Simulation summary

Sc2Te3(001)/Rb2TeCl6(110) | r2SCAN+rVV10 | ideal work of separation 0.57 J m-2 | smallest cross-interface atomic separation 2.40 Å | interface dipole barrier 0.84 eV
trigonal HfMnSb2 (space group P-3m1) | r2SCAN with spin–orbit coupling | magnetocrystalline anisotropy coefficient -3.44 MJ/m³ | magnetic anisotropy energy (MAE) -2.0 meV per magnetic atom | spin magnetisation 0.53 T
monoclinic Bi2O2Se (space group C2/c), (110) surface plane, outermost layer Se, subsurface Bi, from the bulk band edges | HSE06 | conduction band minimum below the vacuum level 3.7 eV
a-B15C80Si5 (2.995 g/cm3) | r2SCAN+rVV10 (remark: a learned potential made the glass) | isotropic pressure 5.5 GPa
cubic MgS (space group F-43m), substitutional P on the S site | r2SCAN with HSE06 band edges | ZPL of the conduction-band-to-defect transition (initial charge state 0) 2.37 eV | lattice relaxation energy for electron capture by the 0 charge state 0.66 eV | mean phonon energy ħω for electron capture at q = 0 39 meV | lower bound on the HR factor for electron capture at charge 0 16.7 | luminescence peak if a centre of charge 0 captures an electron radiatively 1.72 eV
hexagonal ZnWN2 (space group P6_3/mmc), N self-interstitial | HSE06 (remark: further charges may be stable) | acceptor ionization energy (−1/0) 0.01 eV | acceptor level (−1/0) below E_c 0.95 eV
monoclinic Ba2Au6GaAl (space group C2/m) | r²SCAN | size of the Ga NMR quadrupolar coupling C_Q 21.2 MHz | highest pure quadrupole resonance frequency of gallium 12.2 MHz | main component V_zz of the EFG tensor at Al 2.08 ×10²¹ V/m² | quadrupole asymmetry parameter for aluminum 0.88 | size of the Al NMR quadrupolar coupling C_Q 7.37 MHz | highest pure quadrupole resonance frequency of aluminum 1.99 MHz
hexagonal FeCo7 (space group P-6m2), (11-20) surface plane, 4.9 Å thin film | r²SCAN (remark: doubtful: the cells may differ in a second way, such as a distortion that only some of them made, so their differences needn't come from the stated change) | density of states within about 0.2 eV of the Fermi energy 0.883 states/eV per atom
cubic Ca3Y2Si3O12 (space group Ia-3d) | r²SCAN | minimum silicon–oxygen bond distance d_min 1.65 Å | minimum yttrium–oxygen bond distance d_min 2.23 Å | minimum calcium–oxygen bond distance d_min 2.45 Å
orthorhombic Y6Ru5Cu (space group Cmmm) | r²SCAN | C_abs/V of a small sphere in water (400–700 nm) 20 μm²/μm³ | C_abs/V of a small sphere in water (700–1350 nm) 6.4 μm²/μm³
C16H20N4O4 (space group P-1) | r2SCAN+rVV10 | bulk-to-shear modulus ratio 2.95 | v_l 3.83 km s⁻¹ | sound velocity v_T (shear mode) 1.85 km s⁻¹ | mean sound velocity v_m 2.08 km s⁻¹ | Debye temperature 297 K | glass limit of κ_lat 0.97 W m⁻¹ K⁻¹
orthorhombic perovskite SrMoO3 (space group Imma) | OFR2 (remark: doubtful) | density of states within about 0.2 eV of the Fermi energy 0.398 states/eV per atom
Na2ZnSi2O6 (space group Fdd2), Se substituting for O (site 2 of 3), 1 in 24 | HSE06 | theoretical largest spacing between adjacent energy levels near the Fermi level 4.490 eV | theoretical occupied-unoccupied gap 4.490 eV
orthorhombic CaAgAu (space group Pnma) | r²SCAN | N_3d(E_F) of Ca in states/(eV·Ca atom) 0.32 | N_4d(E_F) of Ag in states/(eV·Ag atom) 0.029 | N_5d(E_F) of Au in states/(eV·Au atom) 0.037
tetragonal CaMg4Sn5 (space group P4/mmm) | r²SCAN | Sn 5s orbital occupancy per atom 1.8 | mean energy of the filled tin 5s states measured from the Fermi level -7.18 eV | Sn 5p orbital occupancy per atom 3.4 | mean energy of the filled tin 5p states measured from the Fermi level -2.76 eV
monoclinic Rb2Zn2Te2S (space group C2/m) | r2SCAN+rVV10 | energy separation ΔE to the next valence band 0.18 eV
tetragonal Ag2ZnSiTe4 (space group I-42m), p-type conduction | r2SCAN with spin–orbit coupling (remark: The undoped crystal's own electrons and holes change the coefficient by 10 μV/K or more up to 10¹⁸ per cm³ at 600 K and up to 10¹⁹ at 900 K, and the second set's often at heavier doping and lower temperature too. Those values, of which some even have their sign reversed, hang on the gap, and on giving electrons and holes the same relaxation time. r2SCAN usually makes a gap too narrow. HSE06 gives these bands a gap of 0.75 eV) | maximum PF/τ at 300 K 10 ×10¹⁰ W/(m K² s) | maximum PF/τ at 600 K 29 ×10¹⁰ W/(m K² s) | maximum PF/τ at 900 K 48 ×10¹⁰ W/(m K² s)
Heusler CeAu2In, (100) surface plane, outermost layer a half layer of Au, subsurface CeIn | r²SCAN | isotropic surface stress f (tensile positive) 0.1 N/m
cubic SnV4S8 (space group F-43m) | r²SCAN | square root of the per-axis mean-square displacement (MSD) of Sn at 0 K 0.035 Å | square root of the per-axis mean-square displacement (MSD) of V at 0 K 0.044 Å | square root of the per-axis mean-square displacement (MSD) of S at 0 K 0.049 Å
CrPt on a-ZrO2 | r2SCAN with HSE06 band edges (remark: a learned potential made the glass; doubtful) | hole Schottky barrier 3.50 eV
monoclinic RhInSn3 (space group C2/m) | r²SCAN | unscreened intraband plasma energy 4.38 eV | unscreened plasma energy (minimum over polarisation directions) 4.06 eV | lowest plasmon energy 13.65 eV | localised surface plasmon Q factor (−ε_1/ε_2) for 633 nm light 0.16 | solar absorptance α_s (opaque) 34 % | daylight transmission at 10 nm thickness 13 %
orthorhombic Hf2ZrPtAu2Al3 (space group Amm2) | r²SCAN | theoretical band gap with SOC 0.00 eV
MgSiAsP (space group Cc), electrons | r2SCAN with spin–orbit coupling | maximum PF/τ at 300 K 5.9 ×10¹⁰ W/(m K² s) | maximum PF/τ at 600 K 21 ×10¹⁰ W/(m K² s) | maximum PF/τ at 900 K 41 ×10¹⁰ W/(m K² s)
Bi2NiPtO6 (space group R3) | r2SCAN+U shifted to the HSE06 gap | long-wavelength limit of the optical refractive index n_∞ 2.59 | electronic dielectric constant 6.73 | refractive index at a wavelength of 589 nm 2.76 | long-wavelength refractive-index anisotropy 0.069 | 589 nm birefringence 0.098 | E_onset (direct absorption, α = 1/μm) 2.70 eV
CoNiSi (space group Pnma), (210) surface | r²SCAN | H2O adsorption energy (r2SCAN) -0.54 eV | NH3 adsorption energy (r2SCAN) -0.98 eV | H2O adsorption energy minus NH3 adsorption energy with the r2SCAN meta-GGA functional 0.439 eV
orthorhombic Ba2CuZn3 (space group Fmmm) | r²SCAN | C_abs/V of a small sphere in water (400–700 nm) 39 μm²/μm³ | C_abs/V of a small sphere in water (700–1350 nm) 5.3 μm²/μm³
cubic BaNbO3 | LDA | mean atomic volume 13 Å³/atom [experimental value: volume = 13.18 Å³/atom (diffraction)]
RhTe on F-terminated diamond(111) | r2SCAN with HSE06 band edges (remark: this method failed its lab check) | electron Schottky barrier 1.30 eV | hole Schottky barrier 4.00 eV
BaPb3Se4 (space group Cmmm) | r²SCAN | softest optical mode frequency at q = 0 (negative if unstable) -44.32 1/cm
tetragonal HfPd5In4 (space group P4/mmm) | r²SCAN | C_abs/V of a small sphere in water (400–700 nm) 24 μm²/μm³ | C_abs/V of a small sphere in water (700–1350 nm) 5.4 μm²/μm³
monoclinic MgCdZn2TeSe3 (space group Pm) | HSE06 | calculated density 4.885 g/cm3 | ⟨d_NN⟩ 2.549 Å | cell length a 7.308 Å | unit-cell edge length b 4.223 Å | c 14.14 Å | lattice parameter β (conventional cell) 100.0 °
tetragonal V3FePt12 (space group P4/mmm) | r²SCAN | main component V_zz of the EFG tensor at Fe 2.00 ×10²¹ V/m² | quadrupole asymmetry parameter for iron 0.00